Calculated properties

r²SCAN run on Pt₂AlCrO₈ [No. 71] finished: magnitude of the Cr spin magnetic moment with spin-orbit coupling = 1.68 μ_B, total ms (with SOC) = 1.29 μB per formula unit
r²SCAN run on TiWRe₂ (101̄0) surface [No. 166] finished: work function Φ = 4.17 eV
GGA-PBEsol run on BaGa₂Te₄ [No. 125] finished: formation energy from the elements = -0.76 eV atom⁻¹
r²SCAN+rVV10 run on C₁₁H₁₃BrN₂O₂S₂ [No. 2] finished: NN C–Br separation = 1.91 Å
HSE run on yttrium gallium garnet [No. 230], Va_O center (remark: further charges may be stable) finished: (+2/+1) defect level above the top of the valence band = 2.96 eV, (+2/+1) defect level below the bottom of the conduction band = 2.39 eV, (+1/0) defect level above the top of the valence band = 3.07 eV, (+1/0) defect level below the bottom of the conduction band = 2.28 eV
HSE run on DyAsS [Pnma] finished: thermoelectric power of the undoped crystal parallel to the a axis at room temperature = 98 μV K⁻¹, thermoelectric power of the undoped crystal parallel to the a axis at 600 K = 74 μV K⁻¹, thermoelectric power of the undoped crystal parallel to the a axis at 900 K = 19 μV K⁻¹, intrinsic Seebeck coefficient along the b axis at room temperature = -126 μV K⁻¹, intrinsic Seebeck coefficient along the b axis at 600 K = -99 μV K⁻¹, intrinsic Seebeck coefficient along the b axis at 900 K = -86 μV K⁻¹
r²SCAN + SOC run on ζ-V2O5 [C2/m] (remark: The holes are so heavy that they may hop rather than move in bands, which the calculation assumes) finished: intrinsic Seebeck coefficient at 900 K = -590 μV K⁻¹
r²SCAN run on Zr₂IrAl₃ [No. 166] finished: B0 = 155 GPa
HSE run on perovskite InCrO₃ (100) surface, 5.4 Å slab (remark: not the ground state) finished: maximum local spin moment = 2.508 μ_B
r²SCAN run on PdCu₅Au₆ [No. 65] finished: Drude plasma energy ħΩ_p = 6.94 eV, root-mean-square Fermi velocity = 9.77 ×10⁵ m/s, electrical resistivity times electron MFP = 10.5 ×10⁻¹⁶ Ω m², min. plasma freq. = 6.92 eV, maximum plasma frequency = 6.98 eV, product of resistivity and electron mean free path along the most favourable axis = 10.1 ×10⁻¹⁶ Ω m²
r²SCAN run on Mg₂GaGe [No. 38] finished: formation energy from the elements = -0.19 eV atom⁻¹
r²SCAN+rVV10 run on Pm-3m BaZrO3(100) on I-42d MgGeP2(001) finished: shortest film–substrate distance = 1.73 Å
PET-MAD-S 1.6 (machine-learned potential) run on cesium peroxide [No. 64], +1.5% [010] uniaxial strain finished: mean atomic volume = 26.4 Å³ per atom [expt.: unstrained CsO (Immm): volume 26.11 Å³/atom (diffraction)]
r²SCAN run on Nb₆VRu₅ [No. 65] finished: niobium 4d density of states at the Fermi energy per eV per niobium atom = 0.88, vanadium 3d density of states at the Fermi energy per eV per vanadium atom = 0.32, ruthenium 4d density of states at the Fermi energy per eV per ruthenium atom = 0.71
r²SCAN run on Mn₃B₄ [No. 71], T/K = 600 (remark: metallic, and in good metals electrons carry most of the heat; by PBEsol, their part is 22 W/(m K) at 300 K; the lattice part leaves out scattering by electrons, so may be too high) finished: κL along a in a single 100 nm grain = 18 W/m-K, lattice thermal conductivity κL of an individual 100 nm crystallite along the b axis = 14 W/m-K, intragranular κ_lat along the c axis (grain size 100 nm) = 10 W/m-K
r²SCAN+rVV10 run on P3̄m1 Ba₃MgNb₂O₉(011̄1) on P4₂/mnm GeO₂(100) finished: work of separation = 1.24 J/m^2, shortest film–substrate distance = 1.87 Å, interface dipole = -2.50 eV
r²SCAN run on Y2NiGa [P21/m] finished: mean Bader effective charge QB of Y = 1.51 e, mean Bader effective charge QB of Ni = -1.59 e, mean Bader effective charge QB of Ga = -1.43 e
PET-OMat-S (machine-learned potential) run on Ba₂Ca₂Mg₃Cd [No. 69], 1/1 SL finished: B0 = 20 GPa
MACE-MPA-0 (machine-learned potential) run on Sc₂GeS [No. 156] finished: formation energy from the elements = -1.26 eV atom⁻¹
r²SCAN run on BaAsF₅ [No. 2] finished: isochoric specific heat capacity (298 K) = 0.498 J g⁻¹ K⁻¹
r²SCAN run on cubic calcium metasilicate perovskite [No. 221], neutral Va_Ca center, Ca-rich regime finished: formation energy E_f = 8.58 eV
r²SCAN run on YGaSi [I41md] finished: electric field gradient Vzz at Y = -0.47 ×10²¹ V/m², EFG asymmetry (Y) = 0.80, electric field gradient Vzz at Ga = -1.06 ×10²¹ V/m², EFG asymmetry (Ga) = 0.87, absolute value of the nuclear quadrupole coupling constant of gallium = 4.39 MHz, frequency of the uppermost Ga NQR line = 2.45 MHz
HSE run on CoH₆C₄O₆ [No. 14] finished: calculated bandgap energy = 4.73 eV
r²SCAN+rVV10 run on Ba₄PuCl₁₀ [No. 87] finished: magnetic moment per atom = 0.40 μ_B/atom